Simulation summary

As measured, LaFeO3 (Pnma) has a volume of 12.11 Å³/atom (diffraction). Within r2SCAN+U, rhombohedral lanthanum iron oxide is found to have a cell volume per atom of 12.2 Å^3/atom.